Computed values

Within r2SCAN, W2Ru6Si3Ge [I4mm, no. 107] is found to have an atomic volume of 13.3 Å³ per atom.
the Cu(111)–La2O3(0001) (A-type sesquioxide structure) interface was studied in r2SCAN+rVV10 (remark: this method failed a lab check: a work of adhesion's change between two substrates), where its W_sep equals 1.00 J m-2, its effective work of adhesion min(W_sep, 2γ_metal) equals 0.997 J m-2 and its Young's contact angle equals 118 degrees.
Within r2SCAN, Zr4C2Te [R-3m, no. 166] is found to have a Fermi-level DOS projected onto Zr 4d orbitals (per eV per Zr atom) of 0.47, a Fermi-level DOS projected onto C 2p orbitals (per eV per C atom) of 0.085, a Fermi-level DOS projected onto Te 5s orbitals (per eV per Te atom) of 0.007 and a Fermi-level DOS projected onto Te 5p orbitals (per eV per Te atom) of 0.17.
The (100) facet of FeCoP [Pnma, no. 62] (Fe termination above Co) was studied in r2SCAN, where its azimuthally averaged tensile surface stress equals -1.8 N/m.
Within r2SCAN, Sr4SnN4 [P-1, no. 2] is found to have a formation energy from the elements of -0.69 eV atom⁻¹.
Ta3Nb6Rh [P21/m, no. 11] was studied in r2SCAN, where its calculated band gap including spin-orbit coupling equals 0.00 eV.
Gd4GeI6 [C2/c, no. 15] was studied in r2SCAN+rVV10, where its atomic volume equals 35.7 Å³ per atom. When Gd4GeI6 (C2/c) is measured, the volume is 35.63 Å³/atom (293 K, diffraction).
N on the O site (N_O) in BaBiSbO6 [P-31c, no. 163] was studied in r2SCAN with HSE06 band edges, where its E(0/1−) - E_VBM equals 2.41 eV and its E_CBM - E(0/1−) equals 0.95 eV.
The (110) facet of AgPdRhO4 [Imma, no. 74] (Ag termination above 2 O, from the bulk band edges) was studied in r2SCAN, where its surface ionization potential (IP) equals 4.69 eV.
Within r2SCAN + spin-orbit coupling, BaCaBiI [R-3m, no. 166] is found to have a spin-orbit-induced spin splitting in the valence band of 0.00 meV, a k-linear spin-splitting coefficient of the valence band of 0.00 eV Å, a spin-orbit-induced spin splitting in the conduction band of 0.00 meV and a coefficient α of the linear-in-k spin splitting in the conduction band of 0.00 eV Å.
Within HSE12s, TaZnAl2 [I4/mmm, no. 139] is found to have an elastic constant C13 of 62.02 GPa, an elastic constant C33 of 294.0 GPa, an elastic constant C44 of 109.4 GPa, a νH of 0.214, a polycrystalline longitudinal sound velocity of 5.844 km/s and a S-wave velocity of the polycrystalline material of 3.526 km/s.
Interstitial V in alpha-Mg2V2O7 [P21/c] was studied in HSE06, where its E(4+/3+) - E_VBM equals 0.91 eV, its E_CBM - E(4+/3+) equals 3.87 eV, its E(2+/1+) - E_VBM equals 2.93 eV and its E_CBM - E(2+/1+) equals 1.86 eV.
Within r2SCAN, MgIr2Ge [Cmcm, no. 63] is found to have a Fermi-level DOS projected onto Ir 5d orbitals (per eV per Ir atom) of 1.07, a Fermi-level DOS projected onto Ge 4s orbitals (per eV per Ge atom) of 0.077 and a Fermi-level DOS projected onto Ge 4p orbitals (per eV per Ge atom) of 0.22.
LaAsO4 [I41/a, no. 88] (600 K) was studied in r2SCAN, where its lattice thermal conductivity along the a axis equals 3.6 W/(m·K), its b-axis lattice thermal conductivity equals 3.6 W/(m·K) and its κL,c equals 2.7 W/(m·K).
Within r2SCAN+U, Na2USe3 [C2/m] is found to have a bulk modulus B0 of 34 GPa.
Within r2SCAN with HSE06 band edges, AgZn/GaN(0001) (remark: this method failed its lab check) is found to have an n-type SBH of 1.06 eV and a p-type SBH of 2.09 eV.
CaAg2GaS4 [I-42m, no. 121] was studied in r2SCAN, where its modulus of rigidity equals 20.5 GPa, its Young's modulus equals 55.2 GPa, its Poisson ratio (ν) equals 0.35, its crystallographic density Dx equals 4.51 g/cm^3, its inverse volume compressibility equals 57.6 GPa and its universal anisotropy index (5G_V/GR + KV/KR − 6) equals 1.0.
Within r2SCAN, Sr8TlIn2 [C2/m, no. 12] is found to have an average Sr Bader charge of 1.11 e, an average Tl Bader charge of -3.00 e and an average In Bader charge of -2.93 e.
Within r2SCAN+U, Na2VCl6 [P21/c, no. 14] is found to have a CBM effective mass of 8.10 m_0.
Within r2SCAN, Y2Sn [Pnma, no. 62] is found to have a DOS(EF) of 0.48 per eV per atom.
The N–N complex (N_O–N_O) in β-Ga2O3 [C2/m, no. 12] was studied in r2SCAN, where its binding energy (N_O[1+] + N_O[2+] ⇌ (N_O–N_O)[3+], > 0 is attractive) equals 2.87 eV, its binding energy (N_O[1+] + N_O[1+] ⇌ (N_O–N_O)[2+], > 0 is attractive) equals 2.48 eV, its binding energy (N_O[0] + N_O[0] ⇌ (N_O–N_O)[0], > 0 is attractive) equals 1.60 eV and its binding energy (N_O[1−] + N_O[1−] ⇌ (N_O–N_O)[2−], > 0 is attractive) equals -0.44 eV.
MgScSbO5 [Cc, no. 9] was studied in r2SCAN+rVV10, where its formation energy from the elements equals -2.70 eV atom⁻¹.
Within WC, AgAlGeSe3S [P1, no. 1] is found to have a mixing enthalpy with respect to I-4 AgAlGeSe4 and I-4 AgAlGeS4 of 1.881 meV atom⁻¹.
Within r2SCAN, Ca8RhZn2 [C2/m] (remark: metallic, and in good metals electrons carry most of the heat) is found to have a Pugh's ratio B/G of 2.67, a longitudinal wave speed cL of 3.77 km/s, a transverse sound velocity of 1.89 km/s, a Debye sound velocity vD of 2.12 km/s, a θD of 202 K and a κ_min of 0.43 W/(m·K).